Experimental results

[lab-measured] KC4O4N2H3 (C2/c, Z = 8, 125 K, diffraction): unit cell volume = 1300 Å³
[lab-measured] MnAs (hexagonal NiAs-type, P63/mmc, 4 atoms per cell, 300 K): unit cell volume = 68 Å³
[lab-measured] ScF3 (P63/mmc, Z = 6, 305 K, diffraction): unit cell volume = 424 Å³
[lab-measured] U2N3 (hexagonal, P-3m1, 5 atoms per cell): unit cell volume = 69 Å³
[lab-measured] LiH4SeNO4 (Pna21, 44 atoms per cell, diffraction): unit cell volume = 468 Å³
[lab-measured] OsB2 (P63/mmc, Z = 2, powder X-ray diffraction): unit cell volume = 54 Å³
[lab-measured] RbNbO3 (Amm2, Z = 2, 300 K, diffraction): unit cell volume = 136 Å³
[lab-measured] Ce2MgGe2 (P4/mbm, Z = 2, diffraction): unit cell volume = 249 Å³
[lab-measured] Mg3Sb2 (La2O3 type (D5_2), P-3m1, 5 atoms per cell): unit cell volume = 131 Å³
[lab-measured] YC2 (I4/mmm, Z = 2, diffraction): unit cell volume = 84 Å³
[lab-measured] KTcO4 (I41/a, Z = 4, diffraction): unit cell volume = 408 Å³
[lab-measured] C3H8O5N2Cl (P21/c, 76 atoms per cell, 293 K, diffraction): unit cell volume = 713 Å³
[lab-measured] K2AgP (Cmcm, 16 atoms per cell, diffraction): unit cell volume = 450 Å³
[lab-measured] ZnIn2Se4 (defect chalcopyrite, I-4, Z = 2, 298 K): unit cell volume = 369 Å³
[lab-measured] CsAg5Te3 (P42/mnm, Z = 4): unit cell volume = 990 Å³
[lab-measured] NiSe (sederholmite (β), P63/mmc, Z = 2, Ni deficient): unit cell volume = 60 Å³